Computed values

Task: estimate the PBEsol+DMFT result for Cr2InB2 (Cmmm).
Answer: electronic specific-heat coefficient γ 11.865 mJ/(mol K²)

Q: What does PBEsol+DMFT give for the (100) surface of SrNiSiN (P4/nmm) (5.6 Å film)?
A: The electronic specific-heat coefficient γ is 3.764 mJ/(mol K²).

Q: What does PBEsol+DMFT give for Cr5Co (Cmmm) (on the lattice of V5Co)?
A: The electronic specific-heat coefficient γ is 63.48 mJ/(mol K²).

Task: estimate the PBEsol+DMFT result for Ni2In3 (P-3m1).
Answer: electronic specific-heat coefficient γ 4.625 mJ/(mol K²)

Q: What does PBEsol+DMFT give for Y2FeAl4Ga2 (I4/mmm)?
A: The electronic specific-heat coefficient γ is 28.170 mJ/(mol K²).

Q: What does PBEsol+DMFT give for RhCo2Ir2Al5 (P4/mmm) (on the lattice of RhCo2Ni2Al5)?
A: The electronic specific-heat coefficient γ is 11.43 mJ/(mol K²).

Q: What does PBEsol+DMFT give for PdCoO2 delafossite (-1.6% biaxial strain in the (10-10) plane)?
A: The electronic specific-heat coefficient γ is 1.312 mJ/(mol K²).
Measurements on unstrained PdCoO2 (R-3m) find a Sommerfeld coefficient of 1.28 mJ/(mol K²).

Task: estimate the PBEsol+DMFT result for HfV2Al4 (I4/mmm).
Answer: electronic specific-heat coefficient γ 8.064 mJ/(mol K²)

Task: estimate the PBEsol+DMFT result for Mo3Pt3Co2 (Pmm2) (+4.5% shear strain between [001] and [100]).
Answer: electronic specific-heat coefficient γ 45.664 mJ/(mol K²)

Q: What does PBEsol+DMFT give for A15 V3Pd (Pm-3n)?
A: The electronic specific-heat coefficient γ is 27.276 mJ/(mol K²).

Task: estimate the PBEsol+DMFT result for Ti3GeO (Pm-3m).
Answer: electronic specific-heat coefficient γ 31.320 mJ/(mol K²)

Q: What does PBEsol+DMFT give for C15 NbCo2 (Fd-3m)?
A: The electronic specific-heat coefficient γ is 14.019 mJ/(mol K²).
In experiments on it, the Sommerfeld coefficient is 18.9 mJ/(mol K²) (MgCu2 type).

Q: What does PBEsol+DMFT give for a (100)-cut slab of Co3Si (about 8 Å thick, with Rh for the outermost Co)?
A: The electronic specific-heat coefficient γ is 15.208 mJ/(mol K²).

Q: What does PBEsol+DMFT give for MgHfRuRh (F-43m)?
A: The electronic specific-heat coefficient γ is 5.816 mJ/(mol K²).

Q: What does PBEsol+DMFT give for LiRhNiGa (F-43m)?
A: The electronic specific-heat coefficient γ is 4.948 mJ/(mol K²).

Q: What does PBEsol+DMFT give for ScNbAs (P4/nmm)?
A: The electronic specific-heat coefficient γ is 3.603 mJ/(mol K²).